Calculated properties

| Crystal | Space group | Case | observed | Theory | Remark | Result |
|---|---|---|---|---|---|---|
| interface between a-Ge0.9Ga0.1O1.95 and 4H-SiC | - | - | - | r²SCAN with hybrid band edges | a learned potential made the glass; this method failed a lab check: barrier for electrons | band offset CBM(Ge0.9Ga0.1O1.95) − CBM(4H-SiC) -0.122 eV |
| monoclinic Cs3TaNb2O6F6 | Pc | - | - | r²SCAN | - | low-frequency dielectric constant 38 |
| tetragonal CuMg2InS4 (101) | I-42m | terminated by half a layer of Cu, with S beneath, from the bulk band edges | - | r²SCAN | - | CBM depth below vacuum 4.0 eV |
| monoclinic Rh3PtB | C2/m | - | - | r²SCAN | - | 4d-projected electron count per Rh site in the occupied bands 8.2; occupied Rh 4d band centre relative to E_F -2.94 eV; 5d-projected electron count per Pt site in the occupied bands 8.9; occupied Pt 5d band centre relative to E_F -3.45 eV; 2p-projected electron count per B site in the occupied bands 2.3; occupied B 2p band centre relative to E_F -5.10 eV |
| tetragonal Cs4TlI5 | I4 | - | - | r²SCAN+rVV10 | - | formation energy relative to the convex hull 49 meV per atom; cohesive energy E_c 2.81 eV per atom; mass density 4.26 g/cm3; ΔH_f (incl. SOC) -1.510 eV per atom |
| cubic scandium oxide | Ia-3 | aluminum substituting for scandium paired with nitrogen substituting for oxygen (Al(Sc)–N(O)) | - | HSE | - | metastable transition level ε(2+/+) measured from the VBM 2.30 eV; metastable transition level ε(2+/+) measured down from the CBM 3.39 eV; metastable transition level ε(+/0) measured from the VBM 1.94 eV; metastable transition level ε(+/0) measured down from the CBM 3.75 eV |
| Sr2Au3Ga4Si2 | Cmmm | - | - | r²SCAN | - | compression modulus 77 GPa |
| full-Heusler Rh2MnSn | - | - | volume = 15.20 Å³/atom (diffraction) | r²SCAN | - | volume 15 Å^3/atom |
| monoclinic CaGe4O9 | C2 | neutral oxygen-site vacancy (V(O)), 4c position, (x, y, z) = (0.2, 0.42, 0.49), oxygen-rich environment | - | r²SCAN | - | formation energy without structural relaxation 4.70 eV; change in net magnetic moment 0.0 Bohr magnetons |
| orthorhombic CuSi | Immm | - | - | r²SCAN | - | optical reflectivity R at 450 nm 57 %; optical reflectivity R at 550 nm 57 %; optical reflectivity R at 633 nm 58 %; optical reflectivity R at 650 nm 59 % |
| rhombohedral OsBi6O12 | R-3 | - | - | r²SCAN | - | a-axis lattice constant 10.33 angstrom; cell length c 9.328 angstrom; mass density 9.457 g/cm3; ⟨d_NN⟩ 2.095 angstrom; shortest Os–neighbor distance in the first coordination shell 1.942 angstrom; maximum first-shell Os–neighbour separation r_max 1.942 angstrom |
| tetragonal AcSBr | P4/nmm | uniaxially strained by -2.4% along [001] | - | r²SCAN | - | computed E_g 3.6 eV |
| tetragonal Sc5Zn2Sn | I4/mcm | - | - | r²SCAN | - | free-carrier plasma frequency 1.76 eV; root-mean-square Fermi velocity 2.31 ×10⁵ m/s; ρλ 39.8 ×10⁻¹⁶ Ω m²; lowest free-carrier plasma energy 1.46 eV; highest plasma frequency ω_p in any direction 2.24 eV; resistivity–mean free path product along the best axis 24.6 ×10⁻¹⁶ Ω m² |
| monoclinic LaSnF7 | P21 | - | - | r²SCAN | - | modulus of elasticity in shear 23.4 GPa; modulus of elasticity 57.3 GPa; Poisson ratio 0.22; mass density 4.29 g/cm3; modulus of hydrostatic compression 29.8 GPa; universal anisotropy factor A_U 4.2 |
| TlPO4 | Cmcm | at 600 K | - | r²SCAN | - | intragranular κ_lat along the a axis (grain size 100 nm) 2.0 W/(m K); single-grain lattice thermal conductivity κ_l (b axis, 100 nm grain) 1.1 W/(m K); κ_L along c in a single 100 nm grain 1.5 W/(m K) |
| Nb2AgC | P63/mmc | - | - | r²SCAN | - | minimum optical phonon frequency ω_min at the Γ point (imaginary modes negative) 36.53 1/cm |
| monoclinic Er2OS2 | P21/c | evaluated at temperature T = 300 K | - | r²SCAN | - | lattice contribution to the thermal conductivity parallel to a 3.4 W/(m K); lattice thermal conductivity along the b axis 4.3 W/(m K); κ_L along c 3.7 W/(m K) |
| hexagonal CaIn2P2 | P63/mmc | oxygen substituting for phosphorus (O(P)) | - | r²SCAN with HSE06 band edges | - | full width at half maximum of the emission band at room temperature for hole capture at charge -2 0.30 eV |
| YMg(110) deposited on Sb2Te3(0001) | - | - | - | r²SCAN+rVV10 | - | shortest interatomic distance across the interface 2.62 angstrom; interface dipole (ID) -0.544 eV |
| P4/mcc NbTe4(100) on P-4m2 CdZnTe2(100) [zincblende (110)] | - | - | - | r²SCAN+rVV10 with HSE06 band edges | this method failed a lab check: a barrier's change between two metals on one substrate | Schottky barrier height for electrons 1.45 eV; Schottky barrier height for holes 0.08 eV |
| triclinic Co4Ni7Ir | P-1 | - | - | r²SCAN | - | elastic stiffness constant C11 420 GPa; elastic stiffness constant C12 161 GPa; elastic stiffness constant C13 114 GPa; elastic stiffness constant C22 384 GPa; elastic stiffness constant C23 133 GPa; elastic stiffness constant C33 438 GPa |
| monoclinic Be8Se5O3 | Cm | - | - | GGA-PBEsol | - | formation energy from the elements -1.3 eV per atom |
| DyRh3Si2 | P6/mmm | electrons | - | r²SCAN with spin–orbit coupling | The undoped crystal's own electrons and holes change the coefficient by 10 μV/K or more up to 10²¹ per cm³ at 300 K, up to 10²¹ at 600 K and up to 10²¹ at 900 K, and the second set's often at heavier doping and lower temperature too. Those values hang on the overlap, and on giving electrons and holes the same relaxation time | maximum PF/τ at room temperature 1.3 ×10¹⁰ W/(m K² s); maximum PF/τ at 600 K 3.0 ×10¹⁰ W/(m K² s); maximum PF/τ at 900 K 3.9 ×10¹⁰ W/(m K² s) |
| trigonal FeCo3Ni2 (11-20) | P3m1 | 3.7 Å thick film | - | GGA-PBEsol | - | total magnetic moment per atom 1.6 Bohr magnetons per atom |